Simulation summary

| formula | symmetry | system | functional | volume [Å³/atom] | measured |
|---|---|---|---|---|---|
| ZrBr2 | P-1 | - | r²SCAN+rVV10 | 27.6 | - |
| triclinic InPS3Se | P1, no. 1 | -1.5% uniaxial strain along [001] | PET-OMAD-S+D3(BJ) (machine-learned potential) | 22.8 | - |
| tetragonal LaMnSi | P4/nmm, no. 129 | - | r²SCAN | 22.2 | - |
| tetragonal InScSe2 | P4/mmm, no. 123 | - | LDA | 22.1 | - |
| monoclinic Be2ZnCdS4 | Pm, no. 6 | - | MACE-MPA-0 (machine-learned potential) | 18.2 | - |
| tetragonal TaIrRhZn | I-4m2, no. 119 | +0.75% uniaxial strain along [001] | OFR2 | 14.6 | - |
| Ag2GaAlS4 | I-4 | - | r²SCAN | 21.4 | - |
| cubic LaNi4Sb12 | Im-3, no. 204 | - | r²SCAN | 23.5 | - |
| zinc-blende MgSe | F-43m | +1.5% biaxial strain in the (001) plane | r²SCAN | 26.4 | - |
| monoclinic Ca2SnGeTe4 | P2/m, no. 10 | - | r²SCAN | 31.5 | - |
| Co3SnGe2 | P6/mmm | - | r²SCAN | 14.3 | - |
| tetragonal LiLa2AuO2S2 | P-4m2, no. 115 | - | SevenNet-0 (machine-learned potential) | 18.3 | - |
| Na2BaCeBr8 | P2/m | - | r²SCAN+rVV10 | 35.0 | - |
| tetragonal Nb10FeCo | I4/mmm, no. 139 | - | PBEsol | 16.3 | - |
| Zn(GaxRh1−x)2O4 (x = 0.25) | Fd-3m, no. 227 | random-alloy phase | r²SCAN | 10.9 | - |
| monoclinic La6SnSe5 | C2/m, no. 12 | - | r²SCAN+rVV10 | 29.4 | - |
| monoclinic Fr2Ga2Sb2O | C2/m, no. 12 | - | TM | 30.7 | - |
| hexagonal WO3 | P6/mmm | - | HSE12s+SOC | 14.5 | volume = 14.99 Å³/atom (diffraction) |
| cubic KPbF3 | Pm-3m, no. 221 | - | TPSS | 22.5 | - |
| CsCl-type ruthenium monosilicide | Pm-3m, no. 221 | - | PET-MAD-S 1.6 (machine-learned potential) | 12.4 | - |
| tetragonal Al3P2As | P-4m2, no. 115 | - | PBEsol | 21.2 | - |
| NbVIr2Ge2 | Pm | - | r²SCAN | 17.1 | - |
| monoclinic K2AuAlCl6 | C2, no. 5 | - | r²SCAN+rVV10 | 30.1 | - |
| rhombohedral Fe3Se8 | R-3, no. 148 | - | r²SCAN+rVV10 | 18.1 | - |
| orthorhombic GdTa3O9 | Pnma, no. 62 | - | r²SCAN | 11.8 | - |
| monoclinic AuBS2 | P21, no. 4 | - | LDA | 16.9 | - |
| trigonal Mg3Nb6O11 | P-3m1, no. 164 | - | HSE06 | 11.7 | volume = 11.80 Å³/atom (diffraction) |
| orthorhombic Ni6Zn5In | Immm, no. 71 | - | r²SCAN | 12.2 | - |
| trigonal CrRu3Si2 | P-3m1, no. 164 | - | r²SCAN | 12.6 | - |
| tetragonal HfPt5Si | P4/mmm, no. 123 | - | r²SCAN | 15.8 | - |
| tetragonal Fr3PtO4 | I4/mmm, no. 139 | - | r²SCAN | 24.5 | - |
| tetragonal Zr3S | P42/n, no. 86 | - | r²SCAN | 19.3 | - |